compound & space group & case & functional & formation enthalpy [eV/atom] & experiment \\
\hline
half-Heusler TaIrGe & - & - & r²SCAN+D4 & -0.7 & - \\
YTaGe2 & Pmc21 & - & GGA-PBEsol & -0.5 & - \\
Na$_3$(SH)(SeH)$_2$ & Cm & - & r²SCAN+rVV10 & -0.7 & - \\
Ag$_2$NiMnO$_4$ & P2/m & - & r²SCAN+U & -1.2 & - \\
HfNb$_3$O$_6$ & R$\bar{3}$ & non-spin-polarized & GGA-PBE & -2.6 & - \\
SiS2 & I4/mcm & - & r²SCAN+D3 & -0.7 & SiS2 (Ibam): formation enthalpy -0.88 eV/atom (298 K, thermochemical tables) \\
Ti2H5 & R-3m & - & GGA-PBEsol & -0.5 & - \\
Tl$_2$CdTe$_2$ & R$\bar{3}$m & - & r²SCAN+rVV10 & -0.3 & - \\
BaScCu$_2$P$_2$ & P$\bar{3}$m1 & - & r²SCAN & -0.9 & - \\
MnPdTe$_2$ & P$\bar{3}$m1 & - & r²SCAN & -0.4 & - \\
CaLa$_2$Te$_4$ & I$\bar{4}$2d & - & r²SCAN+rVV10 & -1.9 & - \\
ZrRhAs & Pnma & - & r²SCAN & -1.2 & - \\
Li$_6$Pt$_7$Al$_{16}$ & Fm$\bar{3}$m & - & r²SCAN & -0.8 & - \\
Cs$_{12}$Cr$_5$O$_{16}$F$_7$ & R3 & - & HSE & -2.2 & - \\
VF$_4$ & Pmna & - & r²SCAN+U+rVV10 & -3.0 & VF4 (hexagonal): formation enthalpy -1403.3 kJ/mol (298 K) \\
Rb$_2$AgPS$_4$ & Ibam & - & r²SCAN+rVV10 & -0.8 & - \\